Simulation summary

RbAuCl$_{3}$ (space group P4$_{2}$/mnm) by r²SCAN+rVV10 -> calculated band gap 0.41 eV
Cs$_{2}$BaSrI$_{6}$ (space group C2/m) by r²SCAN+rVV10 -> mean atomic volume 48.6 Å3/atom
K2SnF6 (space group Fm-3m) by PBE0 -> net spin moment 0.00 μB/atom
ordered In$_{0.5}$Ga$_{0.5}$N (space group P-4m2), ε$_{biax}$ = -2% in the (110) plane by GFN1-xTB (tight binding) -> E(ε) − E(0) 4.429 meV per atom, mean in-plane normal stress in the tension-positive convention -2.418 GPa
TiMoN (space group P3m1) by DFT-PBEsol -> softest optical mode frequency at q = 0 (negative if unstable) 200.1 cm^-1, phonon-limited basal-plane resistivity at room temperature 16.88 uOhm cm, phonon-limited electrical resistivity ρ$_{c}$ at room temperature 14.30 uOhm cm, λ 0.366, 300 K electron mean free path 7.533 nm
uranium(VI) oxide (space group Immm) by r²SCAN+D4 -> mass density 9.01 g/cc; vs experiment: UO3 (monoclinic): density = 8.25 g/cm³
AlGaP2 (space group R3m) by DFT-PBEsol -> ΔE$_{f}$ -0.49 eV per atom
cesium tetrafluoroaluminate (space group I4$_{1}$/a) by DFT-PBE -> calculated direct band gap 6.91 eV
RbIO2F2 (space group Pca21) by r²SCAN, of the electrons alone, at long wavelengths -> Δn 0.075, n 1.644
KAg$_{2}$VS$_{4}$ (space group Pma2) by r²SCAN+rVV10 -> net spin moment 0.00 μB/atom
YScInN$_{3}$ (space group I4mm) by DFT-r2SCAN -> calculated band gap 1.06 eV
TaMoN$_{2}$ (space group P-3m1), neutral tantalum-on-molybdenum antisite defect, calculated in a cell of 36 atoms by DFT-PBEsol -> average outward relaxation of the first-neighbor shell around the defect -0.002 Å, maximum host-atom displacement 0.034 Å
hexagonal perovskite rubidium magnesium hydride by DFT-r2SCAN -> mass density 2.62 g/cc, ΔE vs. competing phases -13 meV per atom, cohesive energy per atom 2.23 eV per atom
Na$_{5}$As$_{2}$H (space group Amm2) by DFT-r2SCAN -> calculated band gap 0.92 eV
rocksalt hafnium mononitride (space group Fm-3m) by PW91 -> mean atomic volume 11.8 Å3/atom; vs experiment: volume = 11.53 Å³/atom (diffraction)
RbTl$_{2}$NbO$_{4}$ (space group Imm2) by DFT-HSE06 -> calculated direct band gap 3.79 eV